The measured first electron affinity of oxygen is 1.46 eV. The measured first electron affinity of lithium is 0.62 eV. What is the first electron affinity of sodium? It is 0.55 eV. In the gas phase, fluorine has a first electron affinity of 3.40 eV as a free atom.